Experimental results

Experiment gives CuGa2O4 (spinel, Fd-3m, 56 atoms per cell) a unit cell volume of 574 Å³.
Experiments find that BaCu2S2 (Pna21, Z = 4, 293 K, diffraction) has a unit cell volume of 387 Å³.
Experiment gives C6H11PO4N2 (C2221, 96 atoms per cell, 293 K, diffraction) a unit cell volume of 932 Å³.
Experiments find that Co2VGa (L2_1 cubic full Heusler, Fm-3m, Z = 4, 300 K, powder XRD) has a unit cell volume of 193 Å³.
Experiments find that Mn2AlB2 (orthorhombic Fe2AlB2-type MAB phase, Cmmm, Z = 2, ceramic, XRD Rietveld refinement) has a unit cell volume of 94 Å³.
Experiments find that NiP2 (pyrite, Pa-3, Z = 4, single crystal) has a unit cell volume of 164 Å³.
Experiment gives LaCu3Cr4O12 (Im-3, 40 atoms per cell, 300 K, time-of-flight neutron powder diffraction) a unit cell volume of 392 Å³.
Experiments find that FeF2 (rutile, P42/mnm, 6 atoms per cell) has a unit cell volume of 73 Å³.
Experiments find that Tm2SO2 (P-3m1, 5 atoms per cell, diffraction) has a unit cell volume of 80 Å³.
Experiment gives VCu13Sn3S16 (P-43n, 66 atoms per cell, 293 K, diffraction) a unit cell volume of 1270 Å³.
Experiment gives Na6Ge2Se7 (C2/c, 60 atoms per cell, 293 K, diffraction) a unit cell volume of 1580 Å³.
Experiment gives SmH2 (Fm-3m, 12 atoms per cell, diffraction) a unit cell volume of 155 Å³.
Experiment gives Ce2PdIn8 (tetragonal Ho2CoGa8-type, P4/mmm, Z = 1, X-ray powder diffraction) a unit cell volume of 269 Å³.
Experiment gives LaNiO3 (trigonal, R-3c, hexagonal axes, Z = 6) a unit cell volume of 337 Å³.
Experiments find that Hf4Co4Si7 (Co4Zr4Ge7 type, I4/mmm, 60 atoms per cell) has a unit cell volume of 814 Å³.
Experiment gives MgTeMoO6 (P21212, Z = 2, 296 K, diffraction) a unit cell volume of 236 Å³.
Experiment gives Mg3H14S3N2O16 (Cmc21, Z = 4, 296 K, diffraction) a unit cell volume of 1350 Å³.
Experiment gives NaSmP4O12 (P21/c, Z = 4, 293 K, diffraction) a unit cell volume of 927 Å³.
Experiment gives Ba3Ir(CN)3 (P63/m, 20 atoms per cell, 293 K, neutron powder diffraction) a unit cell volume of 427 Å³.
Experiments find that SiO2 (Fmmm, Z = 72, diffraction) has a unit cell volume of 4280 Å³.
Experiments find that Ga5Pd (Ga5Pd type, I4/mcm, 24 atoms per cell) has a unit cell volume of 416 Å³.
Experiments find that Li2O (fluorite, Fm-3m, 12 atoms per cell, X-ray diffraction) has a unit cell volume of 99 Å³.
Experiments find that C16H14CoN4O2S2 (P-1, 39 atoms per cell, 293 K, diffraction) has a unit cell volume of 459 Å³.
Experiment gives LaRuSiH (P4/nmm, Z = 2) a unit cell volume of 136 Å³.
Experiments find that W (A15, Pm-3n, 8 atoms per cell, 293 K) has a unit cell volume of 129 Å³.
Experiment gives Mo3Sn (A15, Pm-3n, Z = 2) a unit cell volume of 132 Å³.
Experiment gives V3Rh (A15, Pm-3n, 8 atoms per cell) a unit cell volume of 109 Å³.
Experiment gives CaMn2O4 (Pbcm, Z = 4, 300 K, diffraction) a unit cell volume of 306 Å³.
Experiments find that YAg (Pm-3m, Z = 1, 300 K) has a unit cell volume of 47 Å³.
Experiments find that DyAl2 (Fd-3m, Z = 8, powder) has a unit cell volume of 482 Å³.
Experiment gives GdBi (Fm-3m, 8 atoms per cell) a unit cell volume of 250 Å³.
Experiment gives BaO2 (I4/mmm, Z = 2, diffraction) a unit cell volume of 99 Å³.